TiPdNiAl in P$\bar{6}$m2, no. 187, biaxially strained by -2% in the (10$\bar{1}$0) plane
functional: DFT-r2SCAN
average volume per atom: 14.1 Å³ per atom

wurtzite gallium monoarsenide in P6$_3$mc, no. 186
functional: DFT-r2SCAN
mean phonon frequency ⟨ω⟩ for Ga atoms: 175 cm^-1
mean phonon frequency ⟨ω⟩ for As atoms: 187 cm^-1

Ca$_2$SiSe$_2$S$_2$ in Cc, no. 9
functional: DFT (LDA)
remark: doubtful: it includes the strain energy of another functional's geometry
alloy formation enthalpy from the Ama2 parent compounds Ca$_2$SiS$_4$ and Ca$_2$SiSe$_4$: -5.07 meV/atom

ZnMnO$_2$ in I$\bar{4}$2m, no. 121
functional: r2SCAN+U
average volume per atom: 12.5 Å³ per atom

Cu$_4$FeGe$_2$S$_7$ in C2, no. 5, Ge 3d5/2 core level
functional: DFT-HSE06
core-level-to-VBM binding energy difference: 30.02 eV

YAg$_5$Al$_7$ in Imm2, no. 44
functional: DFT-r2SCAN
L*: 83
redness (a*): 1
CIELAB b* (+ yellow, − blue): -2
C*: 2

Ba$_3$RhO$_5$ in P4/mbm, no. 127
functional: DFT-r2SCAN
band-gap shift per unit pressure: -29.4 meV/GPa
theoretical hydrostatic deformation potential of the gap (dE_g/dlnV): 2.23 eV
theoretical logarithmic volume derivative of the minimum direct bandgap: 2.17 eV
relative change in magnetic moment per unit volumetric strain, (dM/M)/(dV/V): 0.08
bulk modulus −V(∂P/∂V): 75.9 GPa

AgCoAsO$_4$ in I$\bar{4}$, no. 82
functional: r2SCAN+U
asymptotic Curie temperature: 2.5 K

Fe$_3$Pd$_4$Cu in P4/mmm, no. 123
functional: DFT-r2SCAN
density: 10.01 g/cc
signed distance to the hull of all other phases (positive above): 16 meV/atom
E$_{coh}$: 4.41 eV per atom
density of states at the Fermi level: 0.45 per eV per atom

SrAu$_8$Zn$_4$ in I4/mmm, no. 139
functional: DFT-r2SCAN
average volume per atom: 17.8 Å³ per atom

Na$_2$AlCrF$_8$ in Cmmm, no. 65
functional: r2SCAN+U
CBM effective mass: 6.00 m_e

InGeSb2 in R-3m, on the lattice of InSnSb2
functional: HISS
remark: without LO-TO splitting
maximum zone-center phonon frequency (no LO-TO splitting): 116 cm^-1

Cu$_3$O$_2$(AsO$_4$) in Cmc2$_1$, no. 36
functional: DFT-r2SCAN
CBM effective mass: 2.90 m_e

barium indium tantalate in Fm$\bar{3}$m, no. 225, N$_{\mathrm{O}}$, Δμ at the growth limit of lowest defect ΔH$_f$
functional: r2SCAN with HSE06 band edges
defect formation energy E^f for a mid-gap Fermi level: 1.63 eV

Mn$_3$PSe$_8$ in R$\bar{3}$m, no. 166, at 600 kelvin
functional: r2SCAN+rVV10
median mean free path of heat-carrying phonons: 37 nm
median velocity of the phonons responsible for heat conduction: 2.4 km s⁻¹
median relaxation time τ of the heat carriers: 12 ps

Ca$_2$Ir$_4$GeSi$_3$ in P$\bar{4}$m2, no. 115
functional: DFT-r2SCAN
product of resistivity and electron mean free path along the least favourable axis: 54.1 ×10⁻¹⁶ Ω m²

stannite Ag$_2$CdGeSe$_4$
functional: r2SCAN+rVV10
remark: has imaginary modes
frequency of the most unstable phonon mode: -12 cm^-1

hexagonal ordered Cs0.5Rb0.5GdTe2 in #187
functional: r2SCAN+rVV10
hole eff. mass (ab plane): 0.50 m_e

La5O2NS4 in C2/m, (201) surface, ending in S over N, from the bulk band edges
functional: DFT-r2SCAN
CBM depth below vacuum: 3.03 eV

BaYFe2O5 in P4/mmm
functional: r2SCAN+U
average volume per atom: 12.8 Å³ per atom
expt.: volume = 12.95 Å³/atom (diffraction)

Zr$_3$Ti$_2$Sb$_3$ in P6$_3$/mcm, no. 193
functional: DFT-r2SCAN
remark: With all its spins parallel, the crystal lies 1.4 meV per spin above this order in r2SCAN, which is far less than in the model. So its spins don't follow the model, and none of these values can be relied on
AFM ordering temperature (T$_N$): 126 K
T$_{MFA}$: 185 K
asymptotic Curie temperature: -15 K
width of the magnon spectrum: 172 meV
max. magnon speed: 41 km s⁻¹
min. magnon speed: 29 km s⁻¹

Rh$_4$P$_4$Se$_3$S in R3, no. 146
functional: DFT-HSE06
theoretical bandgap: 1.96 eV

Ba$_2$MnTeSe$_2$ in Pnma, no. 62
functional: r2SCAN+rVV10
max. phonon frequency: 239 cm^-1
mean phonon frequency: 111 cm^-1
equivalent Debye temperature for the first phonon frequency moment: 214 K
largest gap in the phonon spectrum: 34 cm^-1
zero-point energy: 20.7 meV/atom
c$_v$ at 298 K: 0.236 J/g·K

zirconium nitride fluoride in Pmmn, no. 59
functional: DFT-r2SCAN
density: 5.28 g/cc
signed distance to the hull of all other phases (positive above): 88 meV/atom
E$_{coh}$: 6.52 eV per atom

Ca2CuTeO6 in P-1
functional: r2SCAN+U
formation energy from the elements: -2.13 eV per atom

Ir$_3$PdSi$_2$ (210) in P$\bar{4}$m2, no. 115
functional: DFT-r2SCAN
electron work function: 5.02 eV

lead hexafluorozirconate in Cmme, no. 67, holes
functional: r2SCAN + spin-orbit coupling
thermoelectric power at room temperature and a carrier density of 1e+18 cm⁻³: 567 μV K⁻¹
thermoelectric power at room temperature and a carrier density of 1e+19 cm⁻³: 371 μV K⁻¹
thermoelectric power at room temperature and a carrier density of 1e+20 cm⁻³: 195 μV K⁻¹
thermoelectric power at room temperature and a carrier density of 1e+21 cm⁻³: 74 μV K⁻¹

Ba$_2$Y(CO$_3$)$_2$F$_3$ in Pbcn, no. 60, K$_{\mathrm{Ba}}$, Δμ at the growth limit of lowest defect ΔH$_f$
functional: r2SCAN with HSE06 band edges
remark: further charges may be stable
defect formation energy E^f for a mid-gap Fermi level: -1.09 eV

Tl4UO2(CO3)3 in C2/c
functional: DFT-r2SCAN
U 5f PDOS per atom integrated over occupied states: 2.5
occupied U 5f band centre relative to the VBM: -2.07 eV
C 2p PDOS per atom integrated over occupied states: 1.4
occupied C 2p band centre relative to the VBM: -5.88 eV
O 2p PDOS per atom integrated over occupied states: 4.6
occupied O 2p band centre relative to the VBM: -3.02 eV

amorphous Si0.8Hf0.2O1.45N0.36 on GaN
functional: dielectric-dependent PBE0
remark: a learned potential made the glass
theoretical insulator bandgap E$_g$: 6.853 eV

Ca3Ni2Cu2P4 in P-3m1
functional: DFT-r2SCAN
L*: 66
redness (a*): 0.00
CIELAB b* (+ yellow, − blue): 3
C*: 3

Ni$_8$Ga$_2$Si in C2/m, no. 12
functional: DFT-r2SCAN
shortest Ni–Si bond length: 2.35 Å
shortest Ni–Ga bond length: 2.38 Å
nearest-neighbour spacing d(Ni–Ni): 2.41 Å